Computed values

According to a Pourbaix diagram (r²SCAN, with tabulated energies of ions and oxides), hexagonal Ti5AlSb3 (space group P63/mcm) (pH: 7) has an energy above the Pourbaix hull at pH = 7 and E = 1.23 V of 7.06 eV per atom, an atomic fraction lost to dissolution or gas evolution at pH 7 and 1.23 V (excluding O and H) of 22 % and a volume of oxygen-bearing solid decomposition products relative to the original volume at 1.23 V and pH 7 of 1.3.

According to r²SCAN + spin-orbit coupling, tetragonal MgInRhO4 (space group P4122) has a spin splitting of the valence band of 8 meV, a valence-band spin-splitting strength α_v of 0.07 eV Å and an energy separation of the spin-split conduction bands of 0.00 meV.

At the r²SCAN+rVV10 level, monoclinic La5As4Te (space group C2/m) shows a G-modulus of 41.7 GPa, a Young's modulus of 104 GPa, a Poisson coefficient of 0.25, a ρ of 6.17 g/cc, a modulus of hydrostatic compression of 69.7 GPa and a universal anisotropic index of 1.1.

At the r²SCAN + spin-orbit coupling level, holes in LaAgO2 (space group P63/mmc) shows a maximum power factor divided by relaxation time at room temperature of 27 ×10¹⁰ W/(m K² s) and a maximum power factor divided by relaxation time at 600 K of 49 ×10¹⁰ W/(m K² s).